{"compound": "Al2Ba3P4", "space_group": "C2/c", "method": "r2SCAN+rVV10", "volume [Å³ per atom]": 27.6}
{"compound": "VLiF6", "space_group": "P2_1", "method": "r2SCAN+U+rVV10", "volume [Å³ per atom]": 12.2}
{"compound": "Sn2Y5Sb2", "space_group": "Cmce", "method": "r2SCAN+rVV10", "volume [Å³ per atom]": 28.1}
{"compound": "Mo2CaO4", "space_group": "Fd-3m", "method": "r2SCAN+U", "volume [Å³ per atom]": 13.7}
{"compound": "Tl3K3H4F2", "space_group": "C2", "method": "DFT-PBEsol", "volume [Å³ per atom]": 20.8}
{"compound": "AgLiGe2", "space_group": "P-6m2", "method": "WC", "volume [Å³ per atom]": 31.6}
{"compound": "SnAuCu2", "space_group": "Ama2", "method": "DFT (r2SCAN)", "volume [Å³ per atom]": 16.0}
{"compound": "FeGe2O4", "space_group": "Imma", "method": "r2SCAN+U", "volume [Å³ per atom]": 11.8}
{"compound": "HgIn2Te3Se", "space_group": "Cm", "method": "AM05", "volume [Å³ per atom]": 34.1}
{"compound": "HgBa2S3", "space_group": "Pnma", "method": "r2SCAN+rVV10", "volume [Å³ per atom]": 27.9}
{"compound": "NiSc2", "space_group": "Fd-3m", "method": "DFT (r2SCAN)", "volume [Å³ per atom]": 18.3}
{"compound": "Ba2NiF6", "space_group": "I4/mmm", "method": "DFT (r2SCAN)", "volume [Å³ per atom]": 14.8}
{"compound": "MnHfVO8", "space_group": "P-1", "method": "r2SCAN+rVV10", "volume [Å³ per atom]": 15.9}
{"compound": "Au2Ba3Ge4", "space_group": "C2/m", "method": "DFT (r2SCAN)", "volume [Å³ per atom]": 28.2}
{"compound": "cubic indium oxide", "measured": "volume 12.94 Å³/atom (diffraction)", "method": "DFT (r2SCAN)", "volume [Å³ per atom]": 13.1}
{"compound": "InCuSiS4", "space_group": "I-4", "method": "optB88-vdW", "volume [Å³ per atom]": 22.1}